We ran HSE06 on a Mg-for-Al substitution (Mg_{Al}) in monoclinic Al7InN8 [No. 8] (site 2a at 0.09 0 0.67) (remark: further charges may be stable) and found that its (0/-1) level relative to the valence band maximum is 0.62 eV and its (0/-1) level's depth below the conduction band minimum is 3.93 eV.
When tetragonal ZnLi2SiSe4 [No. 82] is calculated with LDA, the mean atomic volume is 22 Å³ per atom.
When tetragonal Cu3NiHf2 [No. 99] is calculated with r2SCAN, the Re(ε) at 633 nm is 12 and the optical dielectric constant (imaginary part, 633 nm) is 18.
We ran AFQMC on SnS2 [R-3m] and found that its E_coh per atom is 3.650 eV atom⁻¹. In experiments on SnS2 (P-3m1), the cohesive energy is 3.49 eV per atom (heats of formation).
We ran r2SCAN+U on MgMn2GaO6 [P1] (at 600 K) and found that its κL is 5.1 W/m-K, its κ_lat without phonon-isotope scattering is 5.1 W/m-K, its phonon thermal conductivity for a grain size of 100 nm is 4.0 W/m-K, its phonon thermal diffusivity is 1.3 mm²/s, its constant-volume heat capacity is 3.90 MJ/(m³ K) and its anharmonic linewidth/frequency (heat-capacity-weighted, %) is 3.4.
When orthorhombic MgGeN2 is calculated with HSE06, the high-frequency relative permittivity is 4.48, the index of refraction (n) is 2.12, the optical birefringence is 0.039, the normal-incidence reflectance below the band gap is 0.128 and the optical polarizability is 6.02 Å³ per formula unit.
We ran HSE06 on tetragonal CaC2 [No. 139] and found that its calculated smallest direct band-gap energy Eg,dir is 3.75 eV and its calculated energy gap including spin-orbit interaction is 2.61 eV.
We ran a Pourbaix diagram (r2SCAN, with tabulated energies of ions and oxides) on NiPdSi [P4/nmm] (pH: 1) and found that its ΔG_pbx (pH 1, 0.7 V) is 2.35 eV atom⁻¹, its fraction of atoms, not counting oxygen and hydrogen, that pass into solution or the gas phase at pH 1 and a potential of 0.7 V is 67 % and its V(O-containing solid products)/V(parent) at pH 1, E = 0.7 V is 0.0.